Calculated properties

Compound	Symmetry	System	experiment	Method	Remark	Result
KNaCe2S4	Imma	-	-	r²SCAN+rVV10	-	magnetisation 0.11 T
BaCa2VF8	P2/m	-	-	r²SCAN+U	-	energy above hull 100 meV/atom; density 3.99 g/cm³
CsPdCl3	Ibam	-	-	r²SCAN and r²SCAN+rVV10	-	static permittivity 5
Rb4InI5	I4	-	-	r²SCAN+rVV10	-	electrons per atom (filled shells, Rb 4p) 6.0; band centre from the valence band top (filled shells, Rb 4p) -10.50 eV; electrons per atom (filled shells, In 5s) 1.9; band centre from the valence band top (filled shells, In 5s) -2.69 eV; electrons per atom (filled shells, In 5p) 1.0; electrons per atom (filled shells, I 5p) 5.6
rhombohedral BiAlO3	R3c	Pt substituting for Al, 1 in 8	-	r²SCAN	-	substitution energy 9.2 eV
BiOF	R-3m	-	-	r²SCAN shifted to the HSE06 gap with spin–orbit coupling	-	onset of direct absorption at 1 per μm 4.27 eV; computed onset above band gap 0.37 eV; onset of direct absorption at 10 per μm 4.72 eV; direct absorption at 589 nm 0.00 per μm; efficiency of an ideal solar cell 0.5 μm thick by direct absorption 0.0 %
LaAgCdAs2	P3m1	-	-	r²SCAN	-	energy above hull 0.0 meV/atom; cohesive energy 3.56 eV/atom; density 6.95 g/cm³
AgAsTeO6	P-31c	point defect N_O	-	r²SCAN with HSE06 band edges	-	unpaired electrons (charge 0) 1; unpaired electrons (charge -1) 0.00
Ag3At2Cl	Imm2	-	-	r²SCAN+rVV10	-	mean electron mass 0.15 electron masses
Ti2Ru3Sb2	R3m	-	-	MVS	-	mean electron mass 0.66 electron masses
B2 NiZn	-	-	-	r²SCAN	-	permittivity at 633 nm (ε1) -7.3; permittivity at 633 nm (ε2) 15
Ag2CdGeTe4	I-42m	-	-	SCAN+rVV10	-	volume 31 Å³ per atom
Sc6Ge2SbTe3	C2/m	-	-	r²SCAN	-	absorption of a small sphere in water (400 to 700 nm) 14 μm²/μm³; absorption of a small sphere in water (700 to 1350 nm) 4.1 μm²/μm³
CsSmCdSe3	Cmcm	T = 300 K	-	r²SCAN+rVV10	-	median free path (heat carriers) 12 nm; median speed (heat carriers) 1.4 km/s; median lifetime (heat carriers) 9.5 ps
Mn3O4	I41/amd	-	-	r²SCAN+rVV10	the highest polar mode's	TO phonon at Γ 595 cm⁻¹
BaLaAgSeS2	Cmcm	-	-	r²SCAN with spin–orbit coupling	-	r2SCAN gap with the coupling 2.05 eV
RbH2Cl3	C2/c	-	-	r²SCAN	without LO-TO splitting	top optical phonon 1923 cm⁻¹
LiGeSe2	P-1	point defect Vac_Ge, Wyckoff 2i, x = 0.07, y = 0.62, z = 0.95, growth conditions giving the defect its lowest formation energy	-	r²SCAN with HSE06 band edges	further charges may be stable	formation energy with Fermi level at valence band top (charge +2) 0.35 eV; formation energy with Fermi level at valence band top (charge +1) 0.71 eV; formation energy with Fermi level at valence band top (charge 0) 1.29 eV; formation energy with Fermi level at valence band top (charge -1) 2.88 eV; formation energy with Fermi level at valence band top (charge -2) 3.78 eV
Sc6Pt5Ga	P2/m	-	-	r²SCAN	-	absorption of a small sphere in water (400 to 700 nm) 26 μm²/μm³; absorption of a small sphere in water (700 to 1350 nm) 6.2 μm²/μm³
Cu(001) on InTaO4(010) (wolframite structure)	-	-	-	r²SCAN+rVV10 with HSE06 band edges	-	electron barrier 1.87 eV
MoRh4Pt3	I4/mmm	-	-	r²SCAN	-	interband ε2 (3 eV) 21; interband ε2 (5 eV) 4.9
Rb2KNi2F7	I4/mmm	-	-	HSE06	-	sizes of the largest moments within atomic spheres (Ni) 1.75 μB
Ba6NiAu	P-31c	+2.25% shear strain between [1-100] and [0001]	-	PET-OMAD-S (machine-learned potential)	-	energy relative to the unstrained cell 0.595 meV/atom; shear stress 0.193 GPa
HfTe2	P6_3mc	pressurized to 6 GPa	-	rVV10	without LO-TO splitting	top optical phonon 196 cm⁻¹
SrSnV2O8	C2/c	point defect Va_Sr	-	r²SCAN with HSE06 band edges	further charges may be stable	zero phonon line (electron capture at charge -1) 3.23 eV; relaxation energy (electron capture at charge -1) 0.83 eV; mean phonon energy (electron capture at charge -1) 79 meV; lower bound on the Huang Rhys factor (electron capture at charge -1) 10.5; classical barrier to nonradiative capture (electron capture at charge -1) 1.73 eV; emission peak if radiative (electron capture at charge -1) 2.40 eV
KNd(SO4)2	P21/c	-	-	r²SCAN	-	nearest neighbours (S–O) 1.44 Å; nearest neighbours (Nd–O) 2.44 Å; nearest neighbours (K–O) 2.74 Å
β-BeO	-	-	volume = 6.97 Å³/atom (diffraction)	PBEsol	-	volume 7 Å³ per atom
C20H24BrNO3	P1	-	-	r²SCAN+rVV10 shifted to the HSE06 gap	-	refractive index at long wavelengths 1.73; electronic permittivity 2.98; refractive index at 589 nm 1.77; birefringence at long wavelengths 0.321; birefringence at 589 nm 0.379; Abbe number 20
Cu2MgSiS4	I-42m	Mg vacancy, in the growth that favours it most	-	r²SCAN with HSE06 band edges	-	formation energy with Fermi level in mid gap 0.46 eV
Ru4Ga3Al	Pmmm	-	-	r²SCAN	-	daylight through a 10 nm film 55 %; width of hyperbolic range 0.00 eV; mean interband ε2 from 800 to 2500 nm 9.3
LiAgGeO2	P21/c	-	-	r²SCAN	-	volume 13 Å³ per atom
Ba2PdPt4Ge3	P-4m2	-	-	r²SCAN	-	colour CIELAB (L*) 75; colour CIELAB (a*) -3; colour CIELAB (b*) 4; colour CIELAB (C*) 5